Calculated properties

BaCaPdSi3 [Fmmm] | r²SCAN | average Bader charge of Ba: 1.24 e | average Bader charge of Ca: 1.43 e | average Bader charge of Pd: -0.97 e | average Bader charge of Si: -0.57 e
PtAg2Au4 [C2/m] | r²SCAN | zz component of the Ag electric-field-gradient tensor in its principal axis system: -5.45 ×10²¹ V/m² | EFG asymmetry parameter η at the Ag site: 0.44
MgZr4Au5 [P4/mmm] | r²SCAN | imaginary dielectric function ε_2 (interband only) at 0.5 eV: 57 | imaginary dielectric function ε_2 (interband only) at 0.75 eV: 42 | imaginary dielectric function ε_2 (interband only) at 1 eV: 34 | imaginary dielectric function ε_2 (interband only) at 1.25 eV: 19 | imaginary dielectric function ε_2 (interband only) at 1.5 eV: 13 | imaginary dielectric function ε_2 (interband only) at 2 eV: 9.8
MnB2S4O16 [P21/c] | r2SCAN+U | stiffness matrix element C11: 59.2 GPa | stiffness matrix element C12: 41.7 GPa | stiffness matrix element C13: 46.7 GPa | stiffness matrix element C22: 86.2 GPa | stiffness matrix element C23: 37.3 GPa | stiffness matrix element C33: 83.8 GPa
bixbyite indium oxide, pair made of substitutional zinc on the indium site and substitutional zinc on the indium site | PBE0 (remark: the host may rearrange around Zn_In–Zn_In(+2); the host may rearrange around Zn_In(+1)) | pair binding energy (isolated defects minus complex) for Zn_In[+1] + Zn_In[+1] → (Zn_In–Zn_In)[+2]: 1.02 eV
HfCO4 [P-1] | r2SCAN+rVV10 | mean atomic volume: 12.2 A^3/atom
WMoSe4 [Cmm2] | HSE06+SOC | intrinsic Seebeck coefficient at 900 K with DOS scattering: 203 uV/K
Ag2MgSnS4 [P-42m], Mg on Sn's site, in the growth that favours it most | r2SCAN with HSE06 band edges (remark: further charges may be stable) | defect formation energy with E_F halfway between the VBM and CBM: 1.47 eV
Ba8RhPt2Au [P2/m] | r²SCAN | E_form: -0.57 eV per atom
SnSe2 [I-42d] | r2SCAN+rVV10 shifted to the HSE06 gap | long-wavelength refractive index: 2.68 | ion-clamped dielectric constant: 7.17 | refractive index n (λ = 589 nm): 3.12 | long-wavelength Δn: 0.028 | birefringence at 589 nm: 0.066 | direct optical absorption onset E_onset at 1 μm⁻¹: 2.12 eV; vs measured: SnSe2 (CdI2 type, P-3m1): size of the birefringence 0.38 (single crystal, at 1000 nm); SnSe2 (P-3m1): refractive index 3.26 (at 589 nm, middle principal value), electronic permittivity 10.7 (in the basal plane)
interface of germanium with In0.1875Al0.25Ga0.5625As, pseudomorphic on Ge(110) | HSE06+SOC (remark: this method failed a lab check: barrier for electrons) | band offset CBM(In0.1875Al0.25Ga0.5625As) − CBM(Ge): 0.086 eV
Sr2MnIr3Ge4 [P-4m2] | r²SCAN | free-carrier plasma frequency: 3.68 eV | √⟨v_F²⟩: 4.12 ×10⁵ m/s | interconnect figure of merit ρλ: 16.2 ×10⁻¹⁶ Ω m² | ω_p,min: 1.56 eV | largest principal plasma frequency: 4.38 eV | ρ × λ (best axis): 11.7 ×10⁻¹⁶ Ω m²
BaY2MgO5 [Immm] | r²SCAN | NN Mg–O separation: 1.88 Å | NN Y–O separation: 2.24 Å | NN Ba–O separation: 2.89 Å
TlI2Br6 [C2/c] | r2SCAN+rVV10 | zz component of the Tl electric-field-gradient tensor in its principal axis system: -19.5 ×10²¹ V/m² | EFG asymmetry parameter η at the Tl site: 0.22 | zz component of the I electric-field-gradient tensor in its principal axis system: 134 ×10²¹ V/m² | EFG asymmetry parameter η at the I site: 0.59 | unsigned quadrupole coupling constant (QCC) of I: 2224 MHz | highest ν_NQR(I): 630 MHz
a-SiCaOxNy (Si:Ca = 62:38, O:N = 91:9) | r2SCAN with HSE06's shift (remark: a learned potential made the glass) | theoretical band gap energy by the Tauc method: 6.051 eV | n(633 nm): 1.658
Y2Pt2In [P4/mbm] | r²SCAN | 4d orbital population per Y atom (occupied states): 2.0 | Y 4d-band center vs. E_F (occupied states): -2.85 eV | 5d orbital population per Pt atom (occupied states): 9.0 | Pt 5d-band center vs. E_F (occupied states): -3.35 eV | 5s orbital population per In atom (occupied states): 1.2 | In 5s-band center vs. E_F (occupied states): -5.74 eV
MoxRu1−xS2 (x = 0.65) [R3m], statistically disordered mixed crystal | r2SCAN+rVV10 | E_form: -0.71 eV per atom
C14H18Ag2Cl4P2 [C2/m] | optB88-vdW | theoretical band gap: 0.20 eV
RbLiS [P4/nmm] | r2SCAN+rVV10 | compression modulus: 29 GPa
C4S6 [P21/c], at 1.5 GPa | r2SCAN+D3(BJ) | lattice parameter a: 7.198 Å | lattice parameter b: 10.30 Å | lattice constant c: 9.629 Å | volumetric mass density: 2.334 g/cm3 | mean distance to the closest neighbouring atom: 1.601 Å | shortest C–neighbor distance in the first coordination shell: 1.376 Å
TiVSi [P4/nmm], -2% uniaxial strain along [100] | HSE | lowest Γ-point phonon frequency excluding acoustic modes (imaginary reported as negative): 168.9 cm⁻¹
BaMg9Ga3 [C2/m] | r²SCAN | number of electrons per f.u. not assigned to any atom: 0.89
Rb2Sn2SeS2 [C2/m] | r2SCAN+rVV10 | energy separation between the two highest valence bands: 0.71 eV
Ca2InBi3 [C2/c] | r2SCAN+rVV10 | zz component of the Ca electric-field-gradient tensor in its principal axis system: -1.23 ×10²¹ V/m² | EFG asymmetry parameter η at the Ca site: 0.54 | unsigned quadrupole coupling constant (QCC) of Ca: 1.21 MHz | highest ν_NQR(Ca): 0.252 MHz | zz component of the In electric-field-gradient tensor in its principal axis system: 8.01 ×10²¹ V/m² | EFG asymmetry parameter η at the In site: 0.48